First-principles data

Calculations on Vac_{O} in BaBi2O4 (space group C2/m) (site 4i at 0.34 0 0.58) with r2SCAN+rVV10 with HSE06 band edges yield a zero-phonon energy for hole capture at a centre of charge 0 of 2.28 eV, a structural relaxation energy after a defect of charge 0 captures a hole of 0.56 eV, a mean phonon energy of the q → q + 1 hole-capture transition with q = 0 of 43 meV, a Huang–Rhys factor (lower bound) for hole capture in the 0 charge state of 12.9, a classical hole capture barrier (q = 0) of 1.34 eV and a peak emission energy Eem for hole capture at charge 0 (if radiative) of 1.73 eV.
With r2SCAN with HSE06 band edges, we obtain for Te on Sb's site in Na2Sb4O7 (space group C2/c) (site 8f at 0.21 0.43 0.28, in the growth that favours it most) a formation energy with the Fermi level at midgap of 1.38 eV.
Calculations on V3As7 (space group P-3m1) with r2SCAN+rVV10 yield a calculated bandgap of 0.00 eV.
With HSE06, we obtain for ZrSn2PtSe8 (space group C2) a calculated min. direct gap of 1.174 eV and a hole effective mass mh* harmonically averaged over directions of 0.429 m0.
With r2SCAN, we obtain for Ca3Ag2Sn (space group P-3m1) a CIELAB lightness of 75, a CIELAB a* of 8, a colour coordinate b* of 3 and a CIELAB chroma C* of 8.
Calculations on ScNbFe4 (space group F-43m) with r2SCAN yield a site-projected magnetic moment of Sc of -0.49 Bohr magnetons, a site-projected magnetic moment of Nb of -1.07 Bohr magnetons and a site-projected magnetic moment of Fe of 2.48 Bohr magnetons.
Calculations on Sr2CuO2Cl2 (space group I4/mmm) (+2% uniaxial strain along [110]) with LDA yield a calculated bandgap of 0.00 eV. Experiment gives unstrained Sr2CuO2Cl2 (I4/mmm) an optical gap of 2.0 eV (roughly, at the peak of the charge-transfer exciton, at an unstated temperature, from the optical absorption spectrum).
With LAK, we obtain for ScRuAl5 (space group P4/mmm) an electronic density of states near the Fermi level (within about 0.4 eV) of 0.348 states/eV per atom.
With r2SCAN, we obtain for Pd2PtGe (space group P4/mmm) an electric field gradient (EFG) Vzz at palladium nuclei of -8.83 ×10²¹ V/m², a Pd-site field-gradient asymmetry parameter of 0.14, a magnitude of the Pd quadrupole coupling constant of 141 MHz, a highest Pd NQR frequency of 42.1 MHz and a Ge-site field-gradient asymmetry parameter of 0.00.
With PBEsol, we obtain for Rh5Zn (space group P4/mmm) (+1.6% biaxial strain in the (001) plane) a softest optical mode frequency at q = 0 (negative if unstable) of 93.82 cm^-1.
Calculations on the (10-1) face of MgAl2Se4 (space group Pm) with r2SCAN+rVV10 (remark: may be polar) yield an E_surf of 0.51 J m⁻².
Calculations on MoPt2Co (space group Cmcm) with MACE-MPA-0 (machine-learned potential) (remark: without LO-TO splitting) yield an ω_max(Γ) of 197 cm^-1.
With r2SCAN, we obtain for ScMgGa4 (space group Immm) a ΔHf of -0.37 eV atom⁻¹.
Calculations on NpCu4Al8 (space group I4/mmm) (+4.5% biaxial strain in the (001) plane) with LDA (remark: doubtful: the result may have an error that comes from the set-up or the analysis) yield a largest local magnetic moment (spin contribution) of 3.675 Bohr magnetons.
Calculations on BaMgO2 (space group P3121) with HSE06 yield a cell length a of 5.894 angstrom, a c-axis length of 6.740 angstrom, a mass density of 4.757 g/cm3, a mean nearest-neighbour distance of 2.129 angstrom and a mean Ba–neighbor distance (4 nearest neighbors) of 2.690 angstrom.
Calculations on BaInF5 (space group P21/c) with r2SCAN yield an elastic stiffness C46 of -0.9 GPa.
Calculations on Zr4HfAlN6 (space group C2/m) (-0.5% biaxial strain in the (001) plane) with PET-OMAD-S (machine-learned potential) yield an average volume per atom of 12.5 Å^3/atom.
Calculations on Pt3Al (space group Pm-3m) (+1.6% biaxial strain in the (110) plane) with MEAM (force field) yield a softest optical mode frequency at q = 0 (negative if unstable) of 120.7 cm^-1.
With r2SCAN, we obtain for Ni7Pd (space group P-6m2) a ρλ along the worst axis of 7.22 ×10⁻¹⁶ Ω m² and a current spin polarization of 29 %.
Calculations on Vac_{P} in Ca8AsP3I4 (space group R-3m) (in the growth that favours it most) with r2SCAN+rVV10 with HSE06 band edges (remark: further charges may be stable) yield a formation energy with the Fermi level at midgap of -0.22 eV.
With r2SCAN + spin-orbit coupling, we obtain for p-type transport in Ca5GeSe6 (space group C2/m) a thermoelectric power (TEP) at 600 K with doping of 1e+18 per cubic centimetre of 740 uV/K, a thermoelectric power (TEP) at 600 K with doping of 1e+19 per cubic centimetre of 541 uV/K, a thermoelectric power (TEP) at 600 K with doping of 1e+20 per cubic centimetre of 344 uV/K and a thermoelectric power (TEP) at 600 K with doping of 1e+21 per cubic centimetre of 153 uV/K.
With r2SCAN, we obtain for MgLiCuSnSe4 (space group I-4) an average volume per atom of 24.7 Å^3/atom.
Calculations on MoTeS (space group P63mc) with r2SCAN+rVV10 yield an electric field gradient (EFG) Vzz at molybdenum nuclei of -6.03 ×10²¹ V/m², a Mo-site field-gradient asymmetry parameter of 0.00, a magnitude of the Mo quadrupole coupling constant of 3.21 MHz, a highest Mo NQR frequency of 0.962 MHz, an electric field gradient (EFG) Vzz at tellurium nuclei of -22.4 ×10²¹ V/m² and a Te-site field-gradient asymmetry parameter of 0.00.
Calculations on InAlMoO6 (space group P42nm) (at 600 K) with r2SCAN yield a cubic force at classical thermal amplitudes (% of harmonic) of 19, a 4ph percentage of the scattering rate of heat-carrying modes of 8 and a coherence contribution to lattice thermal conductivity in percent of 24.